DFT results

r2SCAN+rVV10 gives Pr4CoBr5 (C2/m) an E_above_hull of 4 meV atom⁻¹, a total density of states (TDOS) at E_F of 0.31 per eV per atom, a band-structure Sommerfeld coefficient γ_band of 7.2 mJ/(mol K²), a crystallographic density D_x of 5.37 g/cm3 and a net magnetic moment excluding 4f moments of 0.00 μB per formula unit.

Measurements on Ni3In (P63/mmc) find a Sommerfeld coefficient of 51.6 mJ/(mol K²) (with the phonons' share taken from Ni₃Sn, at a low temperature, from the heat capacity, on a sintered polycrystal). PBEsol+DMFT gives L12 Ni₃In an electronic specific-heat coefficient γ of 26.444 mJ/(mol K²).

r2SCAN+U predicts that Li₂MnSiO₄ (Pc, No. 7) has an isochoric molar heat capacity at 50 K of 13.6 J/(mol K), an isochoric molar heat capacity at 100 K of 44.0 J/(mol K), an isochoric molar heat capacity at 200 K of 102.4 J/(mol K), an isochoric molar heat capacity at 298 K of 137.6 J/(mol K), an isochoric molar heat capacity at 600 K of 178.4 J/(mol K) and an isochoric molar heat capacity at 1000 K of 191.2 J/(mol K).

PBEsol+DMFT predicts that VMoFe (P4/nmm, No. 129) (on the lattice of VCrFe) has an electronic specific-heat coefficient γ of 26.004 mJ/(mol K²).

DFT (r2SCAN) gives La₃Ni₃Al₂ (Pnma, No. 62) an E_above_hull of 12 meV atom⁻¹, an atomisation energy per atom of 4.57 eV atom⁻¹, a total density of states (TDOS) at E_F of 0.73 per eV per atom, a band-structure Sommerfeld coefficient γ_band of 13.68 mJ/(mol K²) and a crystallographic density D_x of 6.17 g/cm3.

DFT (r2SCAN) predicts that Co₃GaC (Pm3̄m, No. 221) has an E_above_hull of 101 meV atom⁻¹, an atomisation energy per atom of 4.90 eV atom⁻¹, a total density of states (TDOS) at E_F of 0.36 per eV per atom, a band-structure Sommerfeld coefficient γ_band of 4.30 mJ/(mol K²) and a crystallographic density D_x of 8.29 g/cm3.

DFT (r2SCAN) gives Si₅₆W₄₄ glass (remark: a learned potential made the glass) a total density of states (TDOS) at E_F of 0.40 per eV per atom and a band-structure Sommerfeld coefficient γ_band of 1.14 ×10⁻⁴ k_B/K per atom.

DFT (r2SCAN) predicts that Ca2PtAl3 (R-3m) has an E_above_hull of 66 meV atom⁻¹, an atomisation energy per atom of 4.12 eV atom⁻¹, a total density of states (TDOS) at E_F of 0.43 per eV per atom, a band-structure Sommerfeld coefficient γ_band of 6.06 mJ/(mol K²), a crystallographic density D_x of 5.00 g/cm3 and a formation enthalpy with spin-orbit coupling of -0.672 eV atom⁻¹.